Calculated properties

| compound | space group | case | method | result | experiment |
|---|---|---|---|---|---|
| As2MgO8Sn | C2/m | - | HSE06+BSE | index of refraction n at a wavelength of 589 nm accounting for electron-hole attraction 1.871 | - |
| Cl3Cs2FPb | Immm | - | r²SCAN+rVV10 | b-axis hole effective mass 0.23 m0; effective mass of holes in the a direction 0.41 m0 | - |
| potassium hexachloroplatinate(IV) | I4/m | - | r²SCAN+rVV10 | energy above hull (E_hull) 0.0 meV atom⁻¹; crystal binding energy relative to isolated atoms 3.28 eV/atom; ρ 3.58 g/cm^3; formation enthalpy with spin-orbit coupling -1.526 eV/atom | K2PtCl6 (Fm-3m): density 3.5 g/cm³, formation enthalpy -1229.3 kJ/mol (298 K) |
| BaO4Pt2 | I41/a | - | r2SCAN | CIELAB lightness 32; a* value -2; CIELAB b* (+ yellow, − blue) -24; CIELAB chroma C* 24 | - |
| cubic CsCl(110) on a tetragonal TlSe(110) substrate | - | - | r²SCAN+rVV10 | work of separation 0.300 J/m2; shortest film–substrate distance 3.10 Å; interface dipole Δ -0.863 eV | - |
| P2S3 | P21/c | - | r²SCAN+rVV10 | electron mass in a direction 5° away from the perpendicular to the b–c plane 1.0 m0; electron effective mass in a direction tilted 5 degrees from the c axis 1.9 m0; b-axis electron effective mass 5.6 m0 | - |
| Fe3GaRh4 | P4/mmm | - | r2SCAN | absorptive part of the interband relative permittivity at 0.5 eV 23; absorptive part of the interband relative permittivity at 0.75 eV 19; absorptive part of the interband relative permittivity at 1 eV 19; absorptive part of the interband relative permittivity at 1.25 eV 25; absorptive part of the interband relative permittivity at 1.5 eV 28; absorptive part of the interband relative permittivity at 2 eV 27 | - |
| Ga2IrY | Cmcm | - | r2SCAN | Y 4d electron count per atom (filled states) 2.0; DOS-weighted average of E − EF over occupied Y 4d states -2.73 eV; Ir 5d electron count per atom (filled states) 8.1; DOS-weighted average of E − EF over occupied Ir 5d states -2.67 eV; Ga 4s electron count per atom (filled states) 1.1; DOS-weighted average of E − EF over occupied Ga 4s states -6.82 eV | - |
| Mg2MoO6Zn | R3 | - | r2SCAN | NN Mo–O separation 1.81 Å; NN Zn–O separation 1.90 Å; NN Mg–O separation 2.01 Å | - |
| Ag2InSb2Sn | R3m | uniaxial strain ∥ [0001]: -1.5% | PET-OMat-S (machine-learned potential) | lowest Γ-point phonon frequency excluding acoustic modes (imaginary reported as negative) 26.07 cm^-1 | - |
| potassium indium tungstate | P-3m1 | - | r2SCAN | conduction-band Fröhlich electron–phonon coupling constant 6.60; dimensionless Fröhlich hole–phonon coupling constant 6.86; mean longitudinal optical phonon energy 43 meV | - |
| Ca2O8Rh3Sr | R3m | - | r2SCAN | magnetic moment 0.0 μB per atom | - |
| MgSe4SnSr | Fdd2 | - | PBEsol | volume per atom 28 Å³ per atom | volume 28.47 Å³/atom (293 K, diffraction) |
| CaCl6K2 | C2/m | - | r²SCAN+rVV10 | electron effective mass in a direction tilted 12 degrees from the c axis 32 m0 | - |
| Se4SnZr | Imm2 | - | HSE06 | magnetic moment 0.0 μB per atom | - |
| CaCs4F12Mg3 | R-3m | 600 K | r2SCAN | 50% thermal conductivity accumulation frequency at 100 nm grain size 41 cm^-1; 90% thermal conductivity accumulation frequency at 100 nm grain size 241 cm^-1 | - |